DFT results

Within G0W0@r2SCAN, BaCaTi2O6 (space group I4mm) is found to have a one-shot GW band gap of 3.88 eV. Within G0W0@r2SCAN, B3 magnesium telluride is found to have a one-shot GW band gap of 4.13 eV. In the lab, it shows a band gap of 3.67 eV (2 K).